compound & space group & system & method & result & measured \\
\hline
rock-salt titanium(III) nitride & - & +0.5% uniaxial strain along [111] & GFN1-xTB (tight binding) & volume 9.2 A^3/atom & unstrained TiN (Fm-3m): volume 9.49 Å³/atom (diffraction) \\
wurtzite beryllium monoxide & - & at 10 GPa & PBEsol & volume 6.6 A^3/atom & BeO (P63mc) at ambient pressure: volume 6.90 Å³/atom (diffraction) \\
Rb$_{4}$ZnO$_{3}$ & Cc & - & PBE & formation enthalpy -1.14 eV per atom & - \\
α-Sr2VO4 & I4/mmm & - & r²SCAN+U & maximum local magnetic moment 0.77 μ_B; magnetization 0.00 T; E(lowest non-FM order) − E(FM) -11 meV per magnetic atom & - \\
W$_{2}$VCrN$_{4}$ & P2/m & 1 + 1 superlattice & PET-OMat-S (machine-learned potential) & K$_{0}$ 333 GPa & - \\
NaPbNbTcO6 & Cm & - & r2SCAN & density ρ 6.96 g/cm³; energy relative to competing phases 9 meV atom⁻¹; cohesive energy of the solid 5.48 eV per atom & - \\
CeRhPd2 & P4/mmm & - & r2SCAN & density ρ 11.06 g/cm³; cohesive energy of the solid 5.18 eV per atom; DOS at the Fermi level 0.56 per eV per atom & - \\
ordered W$_{0.5}$Mo$_{0.5}$Si$_{2}$ & Cmme & - & PET-OMAD-S (machine-learned potential) & minimum optical phonon frequency ω$_{min}$ at the Γ point (imaginary modes negative) 131.2 cm-1 & - \\
K$_{3}$VO$_{4}$ (tripotassium orthovanadate) & I-42m & - & r²SCAN+rVV10 & volume 18.1 A^3/atom & volume 17.82 Å³/atom (diffraction) \\
antifluorite diiridium phosphide & - & - & PBEsol & cell parameter a 5.533 Å; density ρ 16.29 g/cm³; mean nearest-neighbour distance 2.396 Å & a = 5.54 Å (anti-fluorite, 298 K), density 16.163 g/cm³ (x-ray) \\
ordered Zr$_{0.75}$Hf$_{0.25}$O$_{2}$ & P-4m2 & - & HSE06@PBE & calculated bandgap energy 6.17 eV & - \\
V2CoB6 & P6/mmm & - & r2SCAN & density ρ 5.37 g/cm³; energy relative to competing phases 139 meV atom⁻¹; cohesive energy of the solid 6.14 eV per atom; DOS at the Fermi level 0.49 per eV per atom & - \\
GeAsH & P3m1 & - & PBEsol & density ρ 4.08 g/cm³ & - \\
ordered AlAs$_{0.5}$Sb$_{0.5}$ & P-4m2 & - & PBEsol & cell parameter a 4.190 Å; lattice parameter c 5.926 Å; density ρ 4.001 g/cm³; mean nearest-neighbour distance 2.534 Å; shortest As–neighbor distance in the first coordination shell 2.501 Å; longest As bond length in the first coordination shell 2.501 Å & - \\
Cs$_{2}$LiScCl$_{6}$ & Fm-3m & - & HSE06 & calculated bandgap energy 5.42 eV & - \\
LiMnAuAl & F-43m & - & r2SCAN & maximum local magnetic moment 4.03 μ_B; magnetization 0.78 T; absolute spin polarisation at the Fermi level 65 %; E(lowest non-FM order) − E(FM) 168.1 meV per magnetic atom & - \\